By experiment, one obtains for Rb2VP2O8 (P212121, 52 atoms per cell, diffraction) a cell volume of 834 Å³.

By experiment, one obtains for TaN (P-62m, 6 atoms per cell, powder, diffraction) a cell volume of 68 Å³.